SnGeSi4 (space group I-4m2), +1.5% biaxial strain in the (001) plane
functional: GGA-PBEsol
strain normal to the (001) plane: -1.235 %

MgLaScO4 (space group I4mm)
functional: GGA-PBEsol
remark: doubtful
hole mass (harmonic mean over directions): 2.756 m_e

CaMgPb2 (space group Fm-3m), compare: mixture
functional: GGA-PBEsol
volume in PBEsol: 26.99 Å³ per atom
formation energy in PBEsol: -0.324 eV per atom

MgCdO2 (space group R-3m)
functional: r2SCANh
energy of formation: -2.06 eV/atom

AgAl3 (space group P-3m1)
functional: r²SCAN
volume: 16.3 Å³/atom

Ca2FeIrO6 (space group P21/c)
functional: r2SCAN+rVV10
volume: 11.2 Å³/atom

β-Ga2O3 (space group C2/m)
functional: GW (G0W0 from r2SCAN)
theoretical band gap: 4.91 eV
measured: band gap 4.9 eV (bulk)

Rb2NiAs2 (space group Cmcm)
functional: HSE
theoretical band gap: 1.55 eV

La2Lu3Pb3 (space group P63/mcm)
functional: r²SCAN
density: 9.61 g/cm³
cohesive energy: 4.24 eV/atom
states at Fermi level: 0.475 per eV per atom

NaAl2Ge2 (space group P-3m1)
functional: r²SCAN
volume: 22.0 Å³/atom

Ca2ScSbO6 (space group P21/c)
functional: r²SCAN
density: 4.68 g/cm³
energy above competing phases: -54 meV/atom
cohesive energy: 5.74 eV/atom

AlB2-type HfB2, at 10 GPa
functional: DFT-LDA
elastic constant C33: 555.4 GPa
elastic constant C44: 319.5 GPa
Poisson's ratio (Hill average): 0.152
longitudinal speed of sound in a polycrystal: 7.637 km/s
transverse speed of sound in a polycrystal: 4.892 km/s
elastic Debye temperature: 762.5 K
measured: HfB2 (P6/mmm) at ambient pressure: Poisson's ratio 0.12 (polycrystal), Debye temperature 499 K (calorimetric, low-temperature heat capacity)

Cd4TeS3 (space group Cm)
functional: GGA-PBEsol
hole mass (harmonic mean over directions): 0.214 m_e
shear modulus (Hill average): 15.66 GPa
Young's modulus (Hill average): 42.83 GPa
highest zone-centre vibration of the computed cell: 279.0 cm⁻¹
energy of mixing from CdS and CdTe in the P63mc structure: 33.63 meV/atom
Poisson's ratio (Hill average): 0.367

NiAs-type AuSn, (11-20) biaxial strain, ε = +1.6%
functional: PW91
density of states within about 0.2 eV of the Fermi level: 0.352 states/eV per atom
mean Fermi velocity: 11.26 10⁵ m/s
energy relative to the unstrained cell: 2.753 meV/atom
mean in-plane stress, positive in tension: 1.204 GPa

AsCl5 (space group Pmmn)
functional: r2SCAN+D4
density: 2.48 g/cm³
energy above competing phases: 19 meV/atom

Cs2Ag3I7 (space group Pm)
functional: r2SCAN+rVV10
energy of formation: -0.72 eV/atom

K2MgZnF6 (space group Fm-3m)
functional: WC
highest zone-centre vibration of the computed cell: 514.9 cm⁻¹
energy of mixing from KZnF3 and KMgF3 in the Pm-3m structure: 0.543 meV/atom

FeBe3 (space group R-3m)
functional: r²SCAN
net moment: 0.45 μB/atom

SnGeSe2 (space group Pmc21), sheet, 1 layer
functional: DFT-LDA
cleavage energy: 0.47 J/m2

Cd2P3I (space group C2/c)
functional: r2SCAN+D4
density: 5.16 g/cm³
energy above competing phases: -7 meV/atom

Pa3Ge7Si2 (space group Amm2)
functional: r²SCAN
density: 8.69 g/cm³
energy above competing phases: 110 meV/atom
cohesive energy: 4.93 eV/atom
states at Fermi level: 0.73 per eV per atom

Cs10Pt5C18Cl30 (space group P-3m1), no spin
functional: r2SCAN+rVV10
volume: 24.0 Å³/atom

RbBeSb (space group P63/mmc), temperature: 300
functional: PET-MAD, anharmonic (SCPH), on a structure that the potential relaxed and DFT didn't
lowest static frequency in the superlattice at 300 K by SCPH in a learned potential: 25 cm⁻¹
static frequency of the softest mode that doubles the cell at 300 K by SCPH in a learned potential: 25 cm⁻¹
anharmonicity σ at 300 K by SCPH in a learned potential: 0.22
vibrational free energy at 300 K by SCPH in a learned potential: -28.0 meV per atom
temperature from which it is stable by SCPH in a learned potential: 0.0 K

Cs2AgCl4 (space group P4/mmm)
functional: HSE
net moment: 0.00 μB/atom

Si2CGe (space group P3m1)
functional: r²SCAN
lattice constant a: 3.451 Å
lattice constant c: 5.897 Å
density: 3.844 g/cm³
mean distance to the nearest neighbour: 2.039 Å
shortest distance from C to its first shell of neighbours: 1.915 Å
longest distance from C to its first shell of neighbours: 2.065 Å

La3Ni2O6 (space group I4/mmm)
functional: r²SCAN
remark: the magnetic order is undecided
largest atomic moment: 0.57 μB
magnetisation: 0.00 T
size of the spin polarisation at Fermi level: 0.0 %
lead of parallel spins over the best other order: -1 meV per magnetic atom

Mg3WN4 (space group P2/c)
functional: HSE
theoretical band gap: 2.46 eV

LaTaO4 (space group I41/amd)
functional: r²SCAN
energy of formation: -3.43 eV/atom

Zr6BSe3 (space group P6322)
functional: GGA-PBE
volume: 20.4 Å³/atom

BN (space group F-43m), at 4 GPa
functional: GFN1-xTB (tight binding)
volume: 5.8 Å³/atom
measured: BN (F-43m) at ambient pressure: volume 5.91 Å³/atom (diffraction)

Na6(C2)(CN2)2 (space group C2/m)
functional: r²SCAN
electronic permittivity by r2SCAN: 2.72

LuSF (space group Pnma)
functional: GGA-PBE
density: 6.59 g/cm³
energy above competing phases: 10 meV/atom
cohesive energy: 5.70 eV/atom
measured: LuSF (hexagonal β, P63/mmc): density 6.73 g/cm³ (X-ray density)